According to a hybrid's calculation of manganese's light (HSE06 ΔSCF on r2SCAN+U's structure, scaled to measurement), Ca1 I3 In1 (space group Cmcm) (ion: Mn2+) has an Eem(Mn²⁺) of 2.02 eV.